Computed values

DFT (r2SCAN) gives the (0001) surface plane of Rb2Pt3Tl5 (P6/mmm) a surface energy of 0.01 J/m².

hybrid DFT (HSE06) predicts that RaTiF6 (Fm-3m) has a computed band gap of 7.31 eV.

PET-MAD-S 1.6+D3(BJ) (machine-learned potential) gives a sheet of ordered InSe0.5S0.5 (P21/m) (layer count 2) a cleavage energy of 0.47 J/m².

DFT (PBEsol) gives D022-TiGa3 a volume of 15.2 Å³ per atom. In the lab, it shows a volume of 15.67 Å³/atom (diffraction).

DFT (r2SCAN) predicts that the (001) surface plane of beta-ThAs2 has a surface energy of 0.75 J/m².

DFT (r2SCAN) gives Na2PdF6 (P321) a largest coupling of a shear thickness vibration of 0.5 %, a largest transverse coefficient e31,f of a clamped film of 0.08 C/m² and a largest harvesting figure e31,f²/ε of 0.2 GPa.

DFT (PBE) gives Ba2BiNbO6 (Cmc21) a magnetic moment of 0.00 μB per atom.

DFT (r2SCAN) predicts that La2RhIrGe2 (P-4m2) has a volume of 22.1 Å³ per atom.

r2SCAN+rVV10 gives In2Ga3Se3 (P-3) a formation energy of -0.46 eV per atom.

r2SCAN (Freysoldt) gives a 4-coordinated vacancy neighboring one dopant atom in Sn-doped polar HfO2 for Δμ(O) = −1 eV a depth of the first electron of 2.62 eV, an optical depth of the first electron of 4.05 eV, a correlation energy U of -0.406 eV and a binding energy of 0.185 eV.

an independent-particle absorption spectrum (r2SCAN, shifted to HSE06's gap) predicts that Ca3AsCl3 (Pm-3m) has a birefringence at 589 nm of 0.000, a refractive index at 589 nm of 2.16 and a computed height of the onset of absorption above the band gap of 0.00 eV.

DFT (PBE) gives MgCdTe2 (P3m1) (remark: doubtful) a static dielectric constant of 9.7.

DFT (PBEsol) predicts that ordered Mg0.5Cd0.5S (P3m1) (+3% strain applied along the [0001] axis) (remark: without LO-TO splitting) has a highest zone-center phonon of 323 cm⁻¹.

EAM (force field) gives Fe7Pt8Ni (Cmmm) (-2% biaxial strain parallel to (001)) a volume of 12.6 Å³ per atom.

DFT (PBEsol) gives Nb4Ru2CN (P-3m1) a phonon-limited resistivity at 300 K of 58.0 μΩ cm.

DFT (r2SCAN) gives PaPtP (P-6m2) (element: Pt) a mean screening shift of Pt 4f7/2 of 0.70 eV.

hybrid DFT (HSE06) gives Zn2NI (Pnma) a computed band gap of 3.00 eV.

DFT (r2SCAN) predicts that NbGa3 (I4/mmm) has a formation energy of -0.35 eV per atom.

DFT (r2SCAN) gives spinel HgCr2O4 a computed least direct gap of 1.67 eV.

hybrid DFT (HSE06) predicts that LiBF4 (P3121) has a computed band gap of 10.86 eV.

PET-MAD-S 1.6+D3(BJ) (machine-learned potential) gives CdGeN2 (R-3m) a bulk modulus of 206 GPa.

r2SCAN+rVV10 gives PdSCl2 (P-1) a hole mass in the heaviest direction of 15.69 mₑ, a holes' distance to the next band at their edge of 0.33 eV, an electrons' least distance to the next band, among the states near their edge of 0.01 eV, a holes' least distance to the next band, among the states near their edge of 0.06 eV and a mean mass of the heavier carrier of 3.43 mₑ.

DFT-LDA predicts that γ-TiAl (P4/mmm) has a resistivity times mean free path, ρλ (in the basal plane) of 7.773 10⁻¹⁶ Ω m² and a resistivity times mean free path, ρλ (along c) of 10.02 10⁻¹⁶ Ω m².

PBE+D3(BJ) gives GaAs (P63/mmc) (pressure: 12 GPa) a volume of 16.9 Å³ per atom. In the lab, GaAs (F-43m) at ambient pressure shows a volume of 22.59 Å³/atom (diffraction).

DFT (PBEsol) gives B3 BeS a volume of 14.2 Å³ per atom.

derived from HSE06 and from r2SCAN's bands fitted to HSE06's (with spin-orbit coupling) predicts that Mg2GeO4 (P4122) (temperature: 300, bands: hse06, carriers: electrons, doping: 19) has a computed band gap with spin-orbit coupling of 5.70 eV. In the lab, Mg2GeO4 (spinel, Fd-3m) shows an optical gap of 5.1 eV (film, spectroscopic ellipsometry).

r2SCAN+U gives CrZr(BO3)2 (P-1) a formation energy of -2.83 eV per atom.

r2SCAN+rVV10 gives Au2(SO4)3 (P-42c) a magnetic moment of 0.00 μB per atom.

r2SCANh predicts that LiAlSiS4 (C2) has a magnetic moment of 0.00 μB per atom.

hybrid DFT (HSE06) gives SrLa2O4 (I-42d) a computed least direct gap of 5.43 eV.

PBEsol+DMFT at 600 K, paramagnetic predicts that Cr3IrO7F (Amm2) (double counting: following, kelvin: 600) has a paramagnet's gap by DMFT of 0.0 eV, a paramagnet's largest lasting local moment along one axis by DMFT of 2.7 μB and a largest instantaneous local moment along one axis by DMFT of 2.94 μB.

DFT (r2SCAN) gives Sr2NiN2 (I4/mmm) a formation energy of -0.73 eV per atom.